Simulation summary

According to DFT-PBE, Ti2TaWN2 (space group P4mm, No. 99) has a D(E) averaged from about 0.2 eV below to about 0.2 eV above E_F of 0.841 states/eV per atom.
According to DFT-r2SCAN, RuGe2 (space group I4/mmm, No. 139) has a D(E) averaged from about 0.2 eV below to about 0.2 eV above E_F of 0.691 states/eV per atom, an average Fermi velocity of 4.695 10⁵ m/s, a spin polarisation in the vicinity of the Fermi level of -38.55 % and a maximum local spin moment of 0.743 μ_B.
At the DFT-PBEsol level, PtCoSi (space group Pm, No. 6) (on the lattice of PtPdSi) shows a D(E) averaged from about 0.2 eV below to about 0.2 eV above E_F of 0.779 states/eV per atom, a spin polarisation in the vicinity of the Fermi level of -64.11 % and a maximum local spin moment of 1.329 μ_B.
According to DFT (LDA), IrO2 (space group P42/mnm) (+2.4% biaxial strain in the (001) plane, other dimensions held) has a D(E) averaged from about 0.2 eV below to about 0.2 eV above E_F of 0.511 states/eV per atom.
According to DFT-PBE, HfZrC2 (space group R-3m, No. 166) has a D(E) averaged from about 0.2 eV below to about 0.2 eV above E_F of 0.144 states/eV per atom.
According to DFT (LDA), Ag2F (11-20) (space group P-3m1, No. 164) (5.8 Å film) has a D(E) averaged from about 0.2 eV below to about 0.2 eV above E_F of 0.167 states/eV per atom.
According to DFT-r2SCAN, WTaAl2 (space group P4/mmm, No. 123) (on the lattice of TiTaAl2) has a D(E) averaged from about 0.2 eV below to about 0.2 eV above E_F of 0.553 states/eV per atom, an average Fermi velocity of 5.405 10⁵ m/s, a free-carrier plasma energy averaged over all directions of 6.324 eV, an in-plane Drude plasma frequency of 6.429 eV, an intraband plasma frequency ω_p (E ∥ c) of 6.108 eV and a bulk resistivity × MFP, directional mean of 8.619 10⁻¹⁶ Ω m².
At the rev-vdW-DF2 level, Ir (at 2.5 GPa) shows a D(E) averaged from about 0.2 eV below to about 0.2 eV above E_F of 0.936 states/eV per atom, an average Fermi velocity of 7.750 10⁵ m/s, a free-carrier plasma energy averaged over all directions of 10.55 eV and a bulk resistivity × MFP, directional mean of 3.701 10⁻¹⁶ Ω m². Measurements on Ir (Fm-3m) find a product of resistivity and mean free path of 3.8 10⁻¹⁶ Ω m² (film, 295 K, by Fuchs' model, Fuchs-Sondheimer fit of resistivity against thickness).
According to PBE+D3(BJ), Sr (space group Im-3m, No. 229) has a D(E) averaged from about 0.2 eV below to about 0.2 eV above E_F of 1.166 states/eV per atom, an average Fermi velocity of 2.856 10⁵ m/s, a free-carrier plasma energy averaged over all directions of 2.574 eV and a bulk resistivity × MFP, directional mean of 30.13 10⁻¹⁶ Ω m².
At the PW91 level, HfTiN2 (space group P4/nmm, No. 129) shows a D(E) averaged from about 0.2 eV below to about 0.2 eV above E_F of 0.386 states/eV per atom.
According to DFT-r2SCAN, rocksalt LaTe (-3% biaxial strain in the (111) plane) has a D(E) averaged from about 0.2 eV below to about 0.2 eV above E_F of 0.631 states/eV per atom, an average Fermi velocity of 6.832 10⁵ m/s, an energy relative to the unstrained structure of 8.446 meV/atom and a mean in-plane normal stress in the tension-positive convention of -1.379 GPa.
According to DFT (LDA), W (space group Im-3m) (-1% biaxial strain in the (111) plane) has a D(E) averaged from about 0.2 eV below to about 0.2 eV above E_F of 0.476 states/eV per atom, an average Fermi velocity of 8.455 10⁵ m/s, a free-carrier plasma energy averaged over all directions of 8.260 eV, an in-plane Drude plasma frequency of 8.258 eV, an intraband plasma frequency ω_p (E ∥ c) of 8.264 eV and a bulk resistivity × MFP, directional mean of 7.167 10⁻¹⁶ Ω m². In the lab, W (Im-3m) shows a product of resistivity and mean free path of 10.1 10⁻¹⁶ Ω m² (film, by Fuchs' model, Fuchs-Sondheimer fit of resistivity against thickness). In the lab, unstrained W (Im-3m) shows a plasma energy of 7 eV (infrared surface-wave interferometry), a plasma energy of 6.4 eV and a plasma energy of 6.41 eV (Drude fit by eye to infrared optical constants).